First-principles data

crystal, space group, theory, V/N [Å³ per atom], measured
SrLaCuSi3, Fmmm, DFT (r2SCAN), 21.9, -
Ag3AsO4, R3c, DFT (PBEsol), 14.2, Ag3AsO4 (P-43n): volume = 14.31 Å³/atom (diffraction)
Ti2CO, R-3m, DFT (r2SCAN), 10.0, -
Rb3Ag2HP4O14, P-1, DFT (r2SCAN), 15.5, -
Fr2LiMnH6, P-3m1, DFT (r2SCAN), 17.1, -
MgHg2ZnS4, I-42m, DFT-LDA, 22.5, -
Ni3GaH, Pm-3m, DFT (r2SCAN), 9.2, -
Sc6Rh5Zn, Immm, DFT (r2SCAN), 16.8, -